Q: What does r2SCAN meta-GGA give for Rh2O3(II)-type indium sesquioxide (at 300 K)?
A: The cubic forces at classical thermal displacements percent of harmonic is 16, the four phonon percent of heat carrying phonons scattering is 4 and the tunnelling percent of conductivity is 4.

Task: estimate the r2SCAN+rVV10 with HSE06 band edges result for the CdCl$_{2}$(0001)/Ag$_{2}$BaGeS$_{4}$(100) heterojunction.
Answer: valence offset (film less substrate) -3.54 eV and conduction offset (film less substrate) -0.310 eV

Q: What does PET-OMat-S (machine-learned potential) give for RuNiGe$_{2}$ (Fm$\bar{3}$m)?
A: The lowest optical phonon at the zone centre (negative if imaginary) is 106.7 cm⁻¹.

Task: estimate the r2SCAN meta-GGA result for SrMg$_{3}$Ni (Pm$\bar{3}$m).
Answer: interband ε2 (0.5 eV) 57, interband ε2 (0.75 eV) 15, interband ε2 (1 eV) 6.0, interband ε2 (1.25 eV) 8.6, interband ε2 (1.5 eV) 18 and interband ε2 (2 eV) 25

Task: estimate the DFT (PBEsol) result for Ga$_{3}$BP$_{4}$ (P$\bar{4}$m2).
Answer: volume 17.7 Å³/atom

Task: estimate the r2SCAN meta-GGA result for YMg$_{2}$Al$_{5}$ (I4/mmm).
Answer: formation energy -0.17 eV/atom

Task: estimate the PBE0 result for ilmenite-type manganese(II) titanate.
Answer: spin moment of Mn 4.17 μB
Experimentally, MnTiO3 (R-3) has an ordered moment of 4.6 μB (for Mn, neutron diffraction).

Task: estimate the r2SCAN+rVV10 result for Ti$_{0.37}$Hf$_{0.32}$Al$_{0.31}$O$_{x}$ glass (remark: a learned potential made the glass).
Answer: Cahill-Pohl minimum thermal conductivity at 300 K 1.1 W/(m K), Cahill-Pohl minimum thermal conductivity at high temperature 1.3 W/(m K), longitudinal speed of sound 5.82 km/s and transverse speed of sound 2.99 km/s

Q: What does r2SCAN + spin-orbit coupling give for RbLaGe$_{2}$Cl$_{8}$ (P$\bar{1}$)?
A: The r2SCAN gap with the coupling is 3.85 eV.

Task: estimate the r2SCAN meta-GGA result for MnNb35N18 (P1).
Answer: density 8.14 g/cm³, energy above competing phases 26 meV/atom, cohesive energy 6.84 eV/atom and states at Fermi level 0.40 per eV per atom

Task: estimate the r2SCAN+rVV10 result for SnN2S2 (C2/m) (remark: without LO-TO splitting).
Answer: highest zone-center phonon frequency 2401 cm-1

Task: estimate the r2SCAN+U+rVV10 result for Mn(H$_{2}$PO$_{4}$)$_{2}$·2H$_{2}$O (P2$_{1}$/c) (remark: without LO-TO splitting).
Answer: highest zone-center phonon frequency 3387 cm-1

Q: What does r2SCAN meta-GGA give for WMoCr (I4mm)?
A: The absorption of a small sphere in water (400 to 700 nm) is 9.2 μm²/μm³ and the absorption of a small sphere in water (700 to 1350 nm) is 4.0 μm²/μm³.

Q: What does HSE06 + spin-orbit coupling give for hole transport in Ti$_{2}$TlC MAX phase?
A: The Seebeck coefficient at 300 K (doping 1e+18 per cm³) is 9 μV/K, the Seebeck coefficient at 300 K (doping 1e+19 per cm³) is 9 μV/K, the Seebeck coefficient at 300 K (doping 1e+20 per cm³) is 9 μV/K and the Seebeck coefficient at 300 K (doping 1e+21 per cm³) is 9 μV/K.

Task: estimate the r2SCAN meta-GGA result for the (01$\bar{1}$5) surface plane of Fe$_{2}$Ir$_{3}$ (R$\bar{3}$m).
Answer: surface energy 2.26 J/m2

Q: What does r2SCAN meta-GGA give for NiTiS$_{2}$ (Pnma)?
A: The bulk modulus is 109 GPa.

Task: estimate the r2SCAN+rVV10 result for LiBaP (P6$_{3}$/mmc).
Answer: hole mass (in the ab plane) 0.64 m_e and hole mass (along c) 0.53 m_e

Task: estimate the r2SCAN meta-GGA result for K$_{10}$Be$_{4}$O$_{9}$ (P$\bar{1}$).
Answer: electrons per atom (filled shells, K 3p) 5.9, band centre from the valence band top (filled shells, K 3p) -13.08 eV, electrons per atom (filled shells, O 2p) 5.2 and band centre from the valence band top (filled shells, O 2p) -1.37 eV

Q: What does r2SCAN meta-GGA give for Rb2TiTeO6 (R3) (at 300 K)?
A: The median speed (heat carriers along the best direction) is 2.1 km/s and the median lifetime (heat carriers along the best direction) is 8.1 ps.

Q: What does r2SCAN+D3(BJ) give for Sb2AsS2 (C2/m)?
A: The volume is 24.4 Å³/atom.
Experimentally, it has a volume of 24.04 Å³/atom (diffraction).

Task: estimate the HSE03 result for ordered Cd$_{0.8}$Zn$_{0.2}$Se$_{0.4}$Te$_{0.6}$ (R3m) (on the lattice of Hg4ZnSe2Te3).
Answer: calculated smallest direct gap 0.775 eV

Task: estimate the r2SCAN+U result for the (10$\bar{1}$) surface plane of LiCuO$_{2}$ (C2/m).
Answer: surface ionization energy 6.53 eV

Task: estimate the r2SCAN with HSE06 band edges result for the point defect N$_{\mathrm{S}}$ in Au$_{3}$SbS$_{3}$ (R3c) (in the growth that favours it most).
Answer: formation energy with Fermi level at valence band top (charge +1) 3.82 eV, formation energy with Fermi level at valence band top (charge 0) 3.40 eV, formation energy with Fermi level at valence band top (charge -1) 4.23 eV and formation energy with Fermi level at valence band top (charge -3) 8.54 eV

Q: What does r2SCAN meta-GGA give for Ca$_{2}$AgTeO$_{6}$ (P1)?
A: The sizes of spin moments (with spin-orbit coupling, Ag) is 0.43 μB.

Task: estimate the r2SCAN meta-GGA result for LiMn$_{2}$ (I4/mmm).
Answer: density 4.28 g/cm³, energy above competing phases 103 meV/atom, cohesive energy 2.58 eV/atom and states at Fermi level 0.27 per eV per atom

Q: What does r2SCAN+rVV10 give for KTlZrBr$_{6}$ (P$\bar{3}$1c)?
A: The nearest neighbours (Zr–Br) is 2.63 Å, the nearest neighbours (K–Br) is 3.24 Å and the nearest neighbours (Tl–Br) is 3.26 Å.

Task: estimate the r2SCAN+rVV10 result for CdSnAs$_{2}$(101) deposited on AgAlTe$_{2}$(101), fit 2.
Answer: work of separation 0.63 J/m², shortest distance across 2.42 Å and interface dipole 0.11 eV

Task: estimate the r2SCAN and r2SCAN+rVV10 result for CuGaGeTe$_{4}$ (I$\bar{4}$) (remark: signs depend on the cell's orientation).
Answer: electrons' part of the Pockels coefficient (r41) 7.54 pm/V, electrons' part of the Pockels coefficient (r63) 7.42 pm/V, electrons' part of the Pockels coefficient (r51) 2.35 pm/V and electrons' part of the Pockels coefficient (r13) 2.31 pm/V

Task: estimate the r2SCAN meta-GGA result for rhombohedral trinickel carbide.
Answer: formation energy 0.08 eV/atom
As measured, Ni3C (hexagonal, R-3c) has a formation enthalpy of 36 kJ/mol (298 K).

Q: What does r2SCAN with HSE06 band edges give for the point defect Cl$_{\mathrm{S}}$ in K$_{2}$ZnSb(SH)S$_{3}$ (P$\bar{1}$) (site 2i at 0.01 0.8 0.29, in equilibrium with the phases into which the crystal would decompose)?
A: The formation energy with Fermi level in mid gap is 1.68 eV.

Task: estimate the HSE06 hybrid DFT result for Ba$_{2}$Hg (I4/mmm).
Answer: volume 46.6 Å³/atom
When it is measured, the volume is 44.66 Å³/atom (diffraction).

Task: estimate the r2SCAN with HSE06 band edges result for crystalline Rh deposited on a-HfO$_{2}$, with 2 O/nm² at the interface (remark: a learned potential made the glass; doubtful).
Answer: hole barrier 2.729 eV